r2SCAN+rVV10 gives monoclinic GeTe5Zr4 (space group C2/m) an atomic volume of 27 Å³/atom. r2SCAN+D3(BJ)-ATM predicts that monoclinic C3H9ClSi (space group P2_1/m) (4 GPa) has an atomic volume of 9 Å³/atom. Experiment gives C3H9ClSi (P21/m) at ambient pressure a volume of 11.72 Å³/atom (157 K, diffraction). MS-B86bl gives tetragonal AlAsIn4Sb4 (space group I-4m2) an atomic volume of 33 Å³/atom. vdW-DF2 gives monoclinic CdSSeZn (space group Cm) an atomic volume of 27 Å³/atom. r2SCAN predicts that tetragonal AuPdSc2 (space group P4/mmm) has an atomic volume of 19 Å³/atom. rev-vdW-DF2 predicts that monoclinic ordered WSe0.25Te1.75 (space group Pm) (ε_[100] = +0.8%, uniaxial) has an atomic volume of 25 Å³/atom. r2SCAN gives orthorhombic CaCuLaRh (space group Amm2) an atomic volume of 23 Å³/atom. r2SCAN+rVV10 gives monoclinic Cs3Ho2S6Y (space group C2/m) an atomic volume of 28 Å³/atom. r2SCAN predicts that monoclinic O14PdPt3Sc4 (space group C2/m) has an atomic volume of 11 Å³/atom. SevenNet-0 (machine-learned potential) predicts that tetragonal C4Ca3Fe4La (space group I4mm) (biaxial ε∥ = -0.5%, (100) plane) has an atomic volume of 16 Å³/atom. r2SCAN predicts that KSeO2Cl (space group P21/m) has an atomic volume of 22 Å³/atom. HSE06 predicts that orthorhombic CuRhZr4 (space group Cmmm) has an atomic volume of 19 Å³/atom. HSE06+D3 predicts that rhombohedral PdS24Sn11 (space group R-3) has an atomic volume of 21 Å³/atom. PBE0 gives CdHg3ZnTe5 (space group R3m) an atomic volume of 34 Å³/atom. r2SCAN gives rhombohedral N2SrZr (space group R-3m) an atomic volume of 15 Å³/atom. r2SCAN+rVV10 predicts that rhombohedral Cl6CsIn2Y (space group R3) has an atomic volume of 33 Å³/atom. HSE06+D3 predicts that monoclinic Pt2S6Zr (space group C2/m) (ε_[010] = -1.5%, uniaxial) has an atomic volume of 20 Å³/atom. r2SCAN gives rhombohedral F6FrNp (space group R-3) an atomic volume of 20 Å³/atom. HSEsol gives trigonal AlAs3Ga7N5 (space group P3m1) an atomic volume of 15 Å³/atom. r2SCAN predicts that tetragonal CaMgSe2 (space group P4/mmm) has an atomic volume of 24 Å³/atom. r2SCAN+D4 gives zircon-type LuO4P an atomic volume of 11 Å³/atom. Measurements on LuO4P (I41/amd) find a volume of 11.45 Å³/atom (diffraction). PBEsol gives monoclinic GaMgZn2 (space group C2/m) an atomic volume of 16 Å³/atom. r2SCAN gives UTcC2 (space group Pnma) an atomic volume of 12 Å³/atom. PBEsol predicts that rhombohedral AlCoGaSc4Zn (space group R3m) (m/n superlattice, m = 1, n = 1) has an atomic volume of 17 Å³/atom.